Computed values

Calculations on electrons in BaAs2P (C2/m) with r2SCAN+SOC (remark: The undoped crystal's own electrons and holes change the coefficient by 10 μV/K or more up to 10¹⁸ per cm³ at 600 K and up to 10¹⁹ at 900 K, and the second set's often at heavier doping and lower temperature too. Those values hang on the gap, and on giving electrons and holes the same relaxation time. r2SCAN usually makes a gap too narrow. HSE06 gives these bands a gap of 0.91 eV) yield a highest power factor normalised by the relaxation time at 300 K with a Seebeck coefficient of magnitude no less than 100 microvolts per K of 4.7 ×10¹⁰ W/(m K² s), a highest power factor normalised by the relaxation time at 600 K with a Seebeck coefficient of magnitude no less than 100 microvolts per K of 14 ×10¹⁰ W/(m K² s) and a highest power factor normalised by the relaxation time at 900 K with a Seebeck coefficient of magnitude no less than 100 microvolts per K of 40 ×10¹⁰ W/(m K² s). With DFT-r2SCAN, we obtain for double perovskite Sr2CaTeO6 (T/K = 600) a cubic-to-harmonic force ratio in percent at classical thermal displacements of 20, a 4ph percentage of the scattering rate of heat-carrying modes of 18 and a 100 × κC/(κP + κC) of 30. Calculations on tetragonal RuCu2Zn5 (I4/mmm) with DFT-r2SCAN yield a shear modulus of elasticity of 56.0 GPa, an E-modulus of 149 GPa, a Poisson coefficient of 0.33, a ρ_calc of 8.91 g/cc, a bulk modulus (K) of 146 GPa and a universal anisotropic index of 2.6. Calculations on tetragonal BaPtSnSi2 (I4mm) with SevenNet-0 (machine-learned potential) yield an elastic stiffness c44 of 18.10 GPa, a highest Γ-point phonon frequency of the simulation cell of 279.2 cm-1, an alloy formation enthalpy from the I4mm parent compounds BaPtSn3 and BaPtSi3 of 55.54 meV atom⁻¹, a VRH Poisson's ratio of 0.370, a longitudinal sound velocity vl (polycrystalline) of 3.429 km/s and a transverse wave speed cT in a polycrystalline solid of 1.557 km/s. With r2SCAN+rVV10, we obtain for monoclinic MnSbSe4 (C2/m) a magnetization M of 0.00 μ_B/atom. Calculations on tetragonal Sr2SnO4 (P42/ncm) with LC-ωPBE yield a calculated VBM–CBM gap of 10.07 eV. As measured, Sr2SnO4 (Cmce) has an optical gap of 4.6 eV (roughly, at an unstated temperature, by optical absorption). With DFT-HSE06, we obtain for a tin vacancy (V_Sn) in orthorhombic Ag2SnSe2S (Cmc21) a (2+/+) level relative to the valence band maximum of 0.15 eV, a (2+/+) level's depth below the conduction band minimum of 0.67 eV, a (+/0) level relative to the valence band maximum of 0.18 eV, a (+/0) level's depth below the conduction band minimum of 0.63 eV, a (0/−) level relative to the valence band maximum of 0.38 eV and a (0/−) level's depth below the conduction band minimum of 0.44 eV. Calculations on a 2D form of tetragonal Ta3Te2 (I4/mmm) (N = 2 layers) with r2SCAN+rVV10 yield an E_vac − EF of 3.75 eV. With DFT (LDA), we obtain for Ni2Mo (P63/mmc) (remark: doubtful: it includes the strain energy of another functional's geometry) a heat of formation of -0.03 eV atom⁻¹. Calculations on tetragonal Ra2AgScO4 (P4/mmm) with DFT-HSE06 yield a calculated VBM–CBM gap of 3.27 eV. Calculations on hexagonal ZrOsGa (P-62m) with DFT-HSE06 yield a heat of formation of -0.67 eV atom⁻¹. With r2SCAN+U, we obtain for monoclinic Mn15CrO32 (C2/m) a magnetization M of 0.98 μ_B/atom. With r2SCAN+rVV10 with HSE06 band edges, we obtain for a vertical MoSeS/PtSeS heterostructure of monolayers a CBM of the top layer relative to the bottom layer of 0.222 eV. Calculations on tetragonal YAu2InGa (P4/nmm) with DFT-r2SCAN yield an average atomic basin volume of yttrium from Bader analysis of 17.2 Å^3, an average atomic basin volume of gold from Bader analysis of 26.1 Å^3, an average atomic basin volume of indium from Bader analysis of 20.7 Å^3 and an average atomic basin volume of gallium from Bader analysis of 15.2 Å^3. With r2SCAN+rVV10, we obtain for a (311) slab of orthorhombic BeCdAs4 (F222) (remark: may be polar) a surface energy σ of 0.69 J/m^2. With DFT-r2SCAN, we obtain for tetragonal Cu8Si (I4/mmm) an incompressibility of 166 GPa.